Compound  Space group  System  Theory  Remark  Result  expt.
MgZn3S4  P-43m  -  r2SCAN  -  temperature coefficient of the band gap at room temperature -0.57 meV/K; zero-point renormalisation (ZPR) of E_g -151 meV; band gap renormalization at room temperature -258 meV; temperature-induced bandgap shift from 0 K to 300 K -107 meV; average electronic contribution to the dielectric constant 5.00  -
Ba2Cu6P3  P-62m  -  r2SCAN  metallic, and in good metals electrons carry most of the heat  bulk modulus divided by modulus of rigidity 2.08; P-wave velocity V_P 3.79 km s⁻¹; shear-wave speed c_s 2.05 km s⁻¹; v_m 2.29 km s⁻¹; θ_Debye 251 K; κ_ph,min 0.60 W m⁻¹ K⁻¹  -
RePOCl8  Pnma  -  r2SCAN+rVV10  -  abs(m_spin) on Re (SOC) 1.00 μ_B; net spin magnetisation including spin-orbit coupling 1.93 μB per formula unit  -
ilmenite-type ZnMnO3  -  -  r2SCAN+U  -  stiffness matrix element C11 351 GPa; stiffness matrix element C12 147 GPa; stiffness matrix element C13 120 GPa; stiffness matrix element C33 272 GPa; stiffness matrix element C44 36.2 GPa; stiffness matrix element C14 18.3 GPa  -
CaMgIn4S8  R3m  -  r2SCAN shifted to the HSE06 gap  -  RI at 589 nm (polarization ⊥ c) 2.67; refractive index for 589 nm light polarised parallel to the c-axis 2.65  -
Ba12PdAu6  R-3  -  r2SCAN  -  palladium electric field gradient (V_zz) -4.67 ×10²¹ V/m²; (V_xx − V_yy)/V_zz at the Pd site 0.00; unsigned quadrupole coupling constant (QCC) of Pd 74.5 MHz; Pd NQR frequency ν_NQR (highest line) 22.3 MHz  -
KCuCl2F  I4/mcm  -  r2SCAN+U  -  energy above hull (E_hull) 30 meV atom⁻¹; theoretical density 3.16 g cm⁻³  -
Ag5Al3  Fmm2  -  r2SCAN  -  ε″ (interband, 0.5 eV) 83; ε″ (interband, 0.75 eV) 47; ε″ (interband, 1 eV) 37; ε″ (interband, 1.25 eV) 29; ε″ (interband, 1.5 eV) 26; ε″ (interband, 2 eV) 16  -
2Ha-TaSe2  -  +0.8% [1-100] uniaxial strain  HSE06+D3(BJ)  -  atomic volume 20.8 Å³/atom  unstrained TaSe2 (P63/mmc): volume 21.58 Å³/atom (diffraction)
AgHfTeO6  C2/c  -  r2SCAN  -  magnetic moment per atom 0.00 Bohr magnetons per atom  -
Tl2Nb6VCl18  R-3  -  r2SCAN+U  -  abs(m_spin) on V (SOC) 2.55 μ_B; net spin magnetisation including spin-orbit coupling 3.00 μB per formula unit  -
Hf4CuSi4  C2/m  -  r2SCAN  -  stiffness matrix element C46 2.6 GPa  -
V2O3(SeO4)2  C2/c  calculated at 300 K  r2SCAN  -  cutoff frequency for 50% of the phonon heat transport 49 cm⁻¹; cutoff frequency for 90% of the phonon heat transport 169 cm⁻¹  -
CuMnVO4  Cmcm  -  r2SCAN+U+rVV10  -  bulk modulus 127 GPa  -
HfPdGe  Pnma  -  HISS+SOC  -  theoretical bandgap energy 0.00 eV  -
Sn3TeS8  R-3m  -  r2SCAN and r2SCAN+rVV10  -  highest infrared-active longitudinal optical mode frequency 351 cm⁻¹  -